PET-MAD-S 1.6 (machine-learned potential) run on hexagonal Au5Ta in P-62m finished: elastic stiffness coefficient c44 = 35.32 GPa, ν_H = 0.373, speed of sound (longitudinal, polycrystalline) = 3.397 km s⁻¹, aggregate shear-wave velocity V_S = 1.529 km s⁻¹, θ_D^el = 198.0 K
B3LYP run on layered VLiO2 in R-3m finished: theoretical VBM–CBM gap = 2.60 eV
HSE06 run on orthorhombic AlGa2As3 in Cmc21, -1.5% uniaxial strain along [100] finished: distance from As to its farthest first-shell neighbor = 2.465 Å, strain averaged over the two transverse directions = 0.348 %
r2SCAN run on rhombohedral Sn5Ni5NbTi4 in R3m finished: average QTAIM atomic volume of Ti = 11.3 Å3, average QTAIM atomic volume of Nb = 15.8 Å3, average QTAIM atomic volume of Ni = 16.7 Å3, average QTAIM atomic volume of Sn = 22.9 Å3
r2SCAN run on PuNi3-type Fe3Gd in R-3m finished: d ln μ/d ln V of the magnetic moment μ = 0.42, hydrostatic bulk modulus = 102 GPa
r2SCAN run on (321) tetragonal Sn2GaTa5 surface in I4/mcm finished: surface energy per unit area = 1.98 J/m2
r2SCAN+DMFT at 600 K with a fixed double counting, paramagnetic run on Co6GeSi in Pmmn, double counting: fixed, kelvin: 600 finished: DMFT gap in the paramagnetic phase = 0.0 eV
r2SCAN+rVV10 run on triclinic Cs4PoO4 in P-1 finished: E above hull = 0.0 meV/atom, atomization energy per atom = 3.33 eV atom⁻¹, theoretical density = 5.73 g cm⁻³, E_form (SOC) = -1.383 eV atom⁻¹
r2SCAN+rVV10 run on Sr2ZnO2Br2 in I4/mmm finished: EFG tensor eigenvalue V_zz for Sr = 1.93 ×10²¹ V/m², η of the EFG at Sr = 0.00, modulus of the strontium nuclear quadrupole coupling e²Qq/h = 14.2 MHz, maximum strontium nuclear quadrupole resonance (NQR) frequency = 2.37 MHz, EFG tensor eigenvalue V_zz for Zn = 14.5 ×10²¹ V/m², η of the EFG at Zn = 0.00
r2SCAN run on rhombohedral InB4NAs4 in R3m, -2.4% biaxial strain in the (10-10) plane finished: theoretical VBM–CBM gap = 0.52 eV
r2SCAN run on monoclinic Pt2Ca2Sr3 in C2/m finished: unscreened Drude plasma energy = 2.17 eV, minimum principal-axis bare plasma energy ħω_p,min = 1.78 eV, lowest plasmon energy = 8.34 eV, plasmonic quality factor −ε_1/ε_2 at 633 nm = 0.77, solar absorptivity of the opaque material = 41 %, VLT (10 nm film) = 50 %
r2SCAN run on monoclinic Sn2RuLa8 in C2/m finished: hyperbolic window width = 0.00 eV, average interband dielectric loss factor ε″ over the 800–2500 nm band = 41
r2SCAN run on trigonal Ga2In2Ba3Ge4 in P-3m1 finished: real part of the dielectric constant at a wavelength of 633 nm = 8.1, dielectric loss factor ε″ at 633 nm wavelength = 15
r2SCAN with HSE06 band edges run on TaC on a SiGe(110) substrate (remark: this method failed its lab check) finished: E_c − E_F at the interface = 0.62 eV, E_F − E_v at the interface = 0.42 eV
r2SCAN run on cubic perovskite rubidium calcium hydride, +1.6% biaxial strain in the (001) plane finished: volume = 18.9 Å³ per atom; vs measured: unstrained RbCaH3 (Pm-3m): volume 18.80 Å³/atom (diffraction)
r2SCAN run on La2CuSi3 in Imm2 finished: heat of formation = -0.76 eV atom⁻¹
r2SCAN run on monoclinic Pt2Pd8Cr in C2/m finished: EFG tensor eigenvalue V_zz for Cr = 0.96 ×10²¹ V/m², modulus of the chromium nuclear quadrupole coupling e²Qq/h = 3.48 MHz, maximum chromium nuclear quadrupole resonance (NQR) frequency = 1.74 MHz
r2SCAN run on TmNi2Al3 in P6/mmm finished: second-order elastic constant C11 = 224 GPa, second-order elastic constant C12 = 77.2 GPa, second-order elastic constant C13 = 68.9 GPa, second-order elastic constant C33 = 269 GPa, second-order elastic constant C44 = 84.3 GPa
r2SCAN+rVV10 run on amorphous As31Si11Se31S27 (remark: a learned potential made the glass) finished: harmonic vibrational heat capacity per unit mass at 100 K = 0.245 J g⁻¹ K⁻¹, harmonic vibrational heat capacity per unit mass at 150 K = 0.306 J g⁻¹ K⁻¹, harmonic vibrational heat capacity per unit mass at 200 K = 0.343 J g⁻¹ K⁻¹, harmonic vibrational heat capacity per unit mass at 250 K = 0.365 J g⁻¹ K⁻¹, harmonic vibrational heat capacity per unit mass at room temperature = 0.379 J g⁻¹ K⁻¹, harmonic vibrational heat capacity per unit mass at 400 K = 0.395 J g⁻¹ K⁻¹
r2SCAN run on orthorhombic FePrSi2 in Cmcm (remark: 4f moments left out) finished: d ln μ/d ln V of the magnetic moment μ = 1.36, hydrostatic bulk modulus = 101 GPa
PBEsol run on orthorhombic Au4Pd6YCa in Immm finished: D(E) averaged from about 0.4 eV below to about 0.4 eV above E_F = 0.524 states/eV per atom, G_H = 54.41 GPa, Young's modulus (Voigt–Reuss–Hill average) = 144.6 GPa, highest phonon frequency at q = 0 for the cell used in the calculation = 268.6 cm⁻¹, ν_H = 0.329, speed of sound (longitudinal, polycrystalline) = 4.266 km s⁻¹
r2SCAN+rVV10 shifted to the HSE06 gap run on monoclinic Pr2CeCs2Se6 in C2/m finished: long-wavelength refractive index = 2.28, high-frequency relative permittivity = 5.18, refractive index n (λ = 589 nm) = 2.57, birefringence Δn at long wavelengths = 0.211, Δn(589 nm) = 0.427, absorption threshold for vertical transitions at α = 1 μm⁻¹ = 2.29 eV
a dielectric-dependent hybrid+SOC run on Na0.5Ag0.5NbO3/NaTa0.75Nb0.25O3 on SrTiO3(001) finished: barrier height for holes going from the first layer to the second layer = 0.993 eV, theoretical bandgap of the first layer = 2.49 eV, theoretical bandgap of the second layer = 4.07 eV
r2SCAN run on LaWO4Cl in Pnma finished: theoretical dE_g^dir/d ln V = -4.20 eV, hydrostatic bulk modulus = 74.5 GPa